- In2GaAl5N8 (indium gallium aluminum nitride) (Cm, no. 8): r2SCAN a 11.85 Å, cell parameter along the b axis 3.209 Å, length of lattice vector c 11.21 Å
- ordered HfS1.5Se0.5 (P3m1, no. 156): r2SCAN+D3(BJ) a 3.659 Å, length of lattice vector c 23.86 Å
- intermetallic RuCuAl4 (P4/mmm, no. 123): PBEsol a 4.112 Å, length of lattice vector c 5.783 Å, mass density 4.629 g/cm³, average distance from each atom to its closest neighbor 2.510 Å, minimum interatomic distance 2.509 Å
- intermetallic TiAuAl (P6_3/mmc, no. 194): r2SCAN a 4.418 Å, length of lattice vector c 5.756 Å, mass density 9.279 g/cm³, average distance from each atom to its closest neighbor 2.660 Å [expt.: a = 4.41 Å (diffraction)]
- Sc2SeTe2 (R-3m, no. 166): r2SCAN+rVV10 a 3.995 Å, length of lattice vector c 29.79 Å, mass density 5.130 g/cm³, average distance from each atom to its closest neighbor 2.826 Å, minimum distance from Sc to its nearest neighbors 2.817 Å, longest Sc–neighbour distance in the first coordination sphere 2.865 Å
- Ca2GeSe4Sn (P2/m, no. 10): r2SCAN a 7.237 Å, cell parameter along the b axis 4.174 Å, length of lattice vector c 7.278 Å, mass density 4.702 g/cm³, average distance from each atom to its closest neighbor 2.940 Å, conventional-cell β 109.3 deg
- MnO (manganese oxide) (R-3m, no. 166), biaxially strained by -3.6% in the (0001) plane: PBEsol a 3.033 Å, length of lattice vector c 7.601 Å, mass density 5.834 g/cm³, average distance from each atom to its closest neighbor 2.162 Å, minimum distance from O to its nearest neighbors 2.162 Å, longest O–neighbour distance in the first coordination sphere 2.162 Å [expt.: unstrained MnO (NaCl type, rhombohedrally distorted, R-3m): a = 4.45 Å; unstrained MnO (manganosite, Fm-3m): density = 5.365 g/cm³ (from cell volume)]
- Ga3In3STe5 (Cm, no. 8): r2SCAN+D3(BJ) a 17.73 Å, cell parameter along the b axis 4.121 Å, length of lattice vector c 10.61 Å, mass density 5.400 g/cm³, average distance from each atom to its closest neighbor 2.597 Å, conventional-cell β 103.9 deg
- Hf2Ge (I4/mcm), -0.5% uniaxial strain along [110]: r2SCAN a 6.595 Å, length of lattice vector c 5.281 Å, mass density 12.42 g/cm³, average distance from each atom to its closest neighbor 2.762 Å, minimum distance from Hf to its nearest neighbors 2.818 Å, longest Hf–neighbour distance in the first coordination sphere 3.539 Å [expt.: unstrained Hf2Ge (CuAl2 type, I4/mcm): a = 6.58, c = 5.37 Å]
- Ba3Zr2S7 (barium zirconium sulfide) (P4_2/mnm, no. 136): LDA a 6.996 Å, length of lattice vector c 24.790 Å [expt.: a = 7.071, c = 25.418 Å (n=2 Ruddlesden-Popper, tetragonal, single crystal, 100 K, single-crystal X-ray diffraction)]
- Nb3S4 (niobium sulfide) (P6_3/m, no. 176), Zn at the Nb position, substitution level 1/12: r2SCAN a 9.625 Å, length of lattice vector c 3.426 Å, average bond length at the dopant site (8 nearest neighbors) 2.714 Å, relative change in volume per atom 1.465 %
- A15 GeNb3 (Pm-3n, no. 223): r2SCANh a 5.137 Å [expt.: a = 5.166 Å (β-W)]
- TaS2 (R-3m), at 6 GPa: r2SCAN+D3(BJ) a 3.298 Å, length of lattice vector c 17.15 Å, mass density 7.556 g/cm³, average distance from each atom to its closest neighbor 2.443 Å, minimum distance from Ta to its nearest neighbors 2.443 Å, longest Ta–neighbour distance in the first coordination sphere 2.443 Å [expt.: TaS2 (trigonal) at ambient pressure: density = 7.16 g/cm³ (powder, x-ray diffraction)]
- Ta4CoSi (tantalum cobalt silicide) (I422, no. 97), +0.8% strain applied along the [110] axis: r2SCAN a 6.173 Å, length of lattice vector c 4.962 Å, mass density 14.24 g/cm³, average distance from each atom to its closest neighbor 2.580 Å, minimum distance from Co to its nearest neighbors 2.481 Å, longest Co–neighbour distance in the first coordination sphere 2.637 Å
- defect chalcopyrite Ga2S4Zn: r2SCAN a 5.313 Å, length of lattice vector c 10.394 Å [expt.: a = 5.274, c = 10.44 Å (defect chalcopyrite, 298 K, structure uncertain)]
- LiMgVO4 (lithium magnesium vanadium oxide) (Cmcm, no. 63): PBE0 a 5.628 Å, cell parameter along the b axis 8.566 Å, length of lattice vector c 6.213 Å [expt.: a = 5.628, b = 8.612, c = 6.238 Å (293 K, diffraction, on the paper's own axes)]